DFT results

vdW-DF3-opt2 gives indium monoselenide (I-42d) a net magnetic moment of 0.00 μB per atom.
PBEsol, Reuss's bound at 300 K gives Li2MnZr2Br12 (P-31m) a Reuss bulk modulus at 300 K by PBEsol of 11.6 GPa.
r²SCAN+rVV10 predicts that NaAg2BiCl6 (R-3) has a mean electron effective mass of 1.15 electron masses.
r2SCAN predicts that thallium indium diselenide (R-3m) has a static dielectric constant of 39.7.
r2SCAN gives calcite-type barium carbonate a volume of 17.1 Å³ per atom. In experiments on BaCO3 (Pnma), the volume is 15.19 Å³/atom (diffraction).
PBE gives VCr2Si6 (I4/mmm) a volume of 12.2 Å³ per atom.
r2SCAN gives Ti3In5 (Cmmm) a largest atomic moment of 0.88 μB, a magnetisation of 0.00 T, a size of the spin polarisation at Fermi level of 0.0 % and a lead of parallel spins over the best other order of -9.3 meV per magnetic atom.
PET-OMat-S (machine-learned potential) gives Ga2AlNAs2 (I-4m2) a lowest optical phonon at the zone centre (negative if imaginary) of 76.67 cm⁻¹.
PBEsol on HSE06 bands + spin-orbit coupling predicts that Al2PSb (P-4m2) (remark: doubtful) has a hole mobility at 300 K (along c) of 432.4 cm²/(V s).
HSE06 gives sodium nickel oxide (C2/c) a calculated band gap of 1.70 eV.
r2SCAN predicts that Y2RhSi2 (C2/m) has a density of 5.70 g/cm³, an energy above competing phases of -5 meV/atom, a cohesive energy of 5.64 eV/atom and a states at Fermi level of 0.40 per eV per atom.
r2SCAN predicts that K2TaSbO6 (R-3m) has an electronic permittivity of 4.35, a lowest optical vibration at Γ of 131 cm⁻¹, a highest vibration at Γ, with the longitudinal shift of 906 cm⁻¹ and a mean frequency of the polar vibrations of 209 cm⁻¹.